Task: estimate the LDA result for calcite CaCO3 in R-3c, rhombohedral.
Answer: average volume per atom 11.6 Å^3/atom
Experiment gives it a volume of 12.25 Å³/atom (297 K, diffraction).

Task: estimate the r2SCAN+rVV10 result for Sr3Th2ZrP6 in C2/m, monoclinic.
Answer: average volume per atom 26.0 Å^3/atom

Task: estimate the r2SCAN+rVV10 result for CoCrSe4 in C2/m, monoclinic.
Answer: average volume per atom 19.1 Å^3/atom

Q: What does rVV10 give for Ca3Tl3SeS2Cl3 in Cm, monoclinic?
A: The average volume per atom is 28.6 Å^3/atom.

Task: estimate the r2SCAN result for V3Cr4 in R-3, rhombohedral (-0.5% strain applied along the [0001] axis).
Answer: average volume per atom 12.0 Å^3/atom

Task: estimate the r2SCAN result for CaLaCuSi3 in Fmmm.
Answer: average volume per atom 20.8 Å^3/atom

Q: What does HISS give for Fe3PtB2 in Fmm2, orthorhombic?
A: The average volume per atom is 10.3 Å^3/atom.

Q: What does r2SCAN+SOC give for Ti2Sn in P6_3/mmc, hexagonal (under biaxial strain of -2.4% in the (10-10) plane)?
A: The average volume per atom is 17.6 Å^3/atom.
Experiment gives unstrained Ti2Sn (P63/mmc) a volume of 17.81 Å³/atom (diffraction).

Task: estimate the r2SCAN result for NH4Li3CaLu3BeF17 in R3, rhombohedral.
Answer: average volume per atom 10.7 Å^3/atom

Q: What does r2SCAN+rVV10 give for C16H7CuN9 in P-1, triclinic?
A: The average volume per atom is 11.3 Å^3/atom.

Q: What does r2SCAN give for MgCd2Hg2S5 in R3m, rhombohedral (external pressure of 2 GPa)?
A: The average volume per atom is 24.4 Å^3/atom.

Task: estimate the r2SCAN result for Pt2AuIn in P4/mmm, tetragonal.
Answer: average volume per atom 16.8 Å^3/atom